DFT results

Compound & Space group & observed & Method & Bulk elastic modulus [GPa] \\
\hline
MnNiAs$_4$ & P2/m, no. 10 & - & r2SCAN & 82 \\
SrIrSn & C2/m & - & r2SCAN & 52 \\
K$_3$Ni$_5$O$_{10}$ & Cm, no. 8 & - & r2SCAN+U & 97 \\
Mo$_3$Pt$_2$N & P4$_1$32, no. 213 & - & r2SCAN & 318 \\
monoclinic Ga2S3 & Cc & bulk modulus = 47 GPa (powder, high-pressure X-ray diffraction) & PET-OMAD-S (machine-learned potential) & 32 \\
Y2TiTaSi2 & P-4m2 & - & r2SCAN & 102 \\
pyrochlore Dy$_2$Ti$_2$O$_7$ & - & bulk modulus = 197 GPa (single crystal, resonant ultrasound spectroscopy) & r2SCAN & 208 \\
CeRhSi$_3$ & I4mm, no. 107 & - & r2SCAN & 121 \\
AlGa$_3$P$_3$Sb & P3m1, no. 156 & - & GFN1-xTB (tight binding) & 65 \\
La$_8$Ir$_2$Pt$_3$ & C2/m, no. 12 & - & r2SCAN & 34 \\
TaSbF$_{10}$ & P$\bar{1}$, no. 2 & - & r2SCAN+rVV10 & 17 \\
Heusler HoCu2In & - & - & r2SCAN & 98 \\